{"formula": "K2CaSn2S4", "sg": "C2/m", "xc": "GGA-PBEsol", "formation energy [eV per atom]": -1.12}
{"formula": "CsSrMoF6", "sg": "Imma", "xc": "r2SCAN+U", "formation energy [eV per atom]": -3.34}
{"formula": "MnScPaO6", "sg": "P312", "xc": "r2SCAN+U", "formation energy [eV per atom]": -3.22}
{"formula": "HfW2O8", "sg": "P213", "xc": "HSE", "formation energy [eV per atom]": -2.53}
{"formula": "Sr3Al2In4", "sg": "C2/m", "xc": "SG4", "remark": "doubtful: it includes the strain energy of another functional's geometry", "formation energy [eV per atom]": -0.35}
{"formula": "TaPt6Pb", "sg": "P4/mmm", "xc": "optB88-vdW", "formation energy [eV per atom]": -0.39}
{"formula": "ilmenite cobalt titanate", "xc": "r²SCAN", "formation energy [eV per atom]": -2.47, "measured": "formation enthalpy -1208 kJ/mol, or -2.503 eV/atom (298 K, Kubaschewski's thermochemical tables)"}
{"formula": "Be3Si3B2N8", "sg": "Pc", "xc": "HSE", "formation energy [eV per atom]": -1.22}
{"formula": "GdTiGe", "sg": "P4/nmm", "xc": "r²SCAN", "formation energy [eV per atom]": -0.80}
{"formula": "Zr5Ge3", "sg": "P63/mcm", "xc": "r²SCAN", "formation energy [eV per atom]": -0.87}
{"formula": "Be2HgZnSe4", "sg": "Cm", "xc": "WC", "remark": "doubtful: it includes the strain energy of another functional's geometry", "formation energy [eV per atom]": -0.55}
{"formula": "Cd3MgS2Se2", "sg": "P3m1", "xc": "GGA-PBEsol", "formation energy [eV per atom]": -0.76}
{"formula": "Hf3ZrNb8", "sg": "R3m", "xc": "r²SCAN", "formation energy [eV per atom]": 0.06}
{"formula": "BaHfP2", "sg": "R-3m", "xc": "GGA-PBEsol", "formation energy [eV per atom]": -1.16}
{"formula": "Ag2HgSnSe3S", "sg": "Cm", "xc": "BEEF-vdW", "formation energy [eV per atom]": -0.22}
{"formula": "BaxSr1−xO (x = 0.108)", "sg": "Fm-3m", "case": "disordered solid solution", "xc": "r²SCAN", "formation energy [eV per atom]": -2.94}